Simulation summary

Within r²SCAN with HSE06 band edges, a Si-site vacancy (V_{Si}) in Ge5Si11 in Cm (2a site (1.0, 0, 0.5), most favorable growth conditions for the defect) is found to have a formation energy with Fermi level in mid gap of 3.35 eV. Within DFT-HSE06, Rb3Hg2F9 in P-3m1 is found to have a sizes of the largest moments within atomic spheres (Hg) of 0.28 μB and a sizes of the largest moments within atomic spheres (F) of 0.23 μB. α-GeTe in R3m was studied in vdW-DF3-opt2, where its volume equals 27.4 Å³ per atom. In experiments on GeTe (Fm-3m), the volume is 26.81 Å³/atom (diffraction). HoCrO4 in I4122 was studied in r²SCAN+U, where its bulk over shear modulus equals 2.72, its longitudinal sound speed equals 6.01 km/s, its transverse sound speed equals 2.98 km/s, its mean sound speed equals 3.35 km/s, its Debye temperature equals 425 K and its minimum lattice thermal conductivity equals 1.2 W/(m K).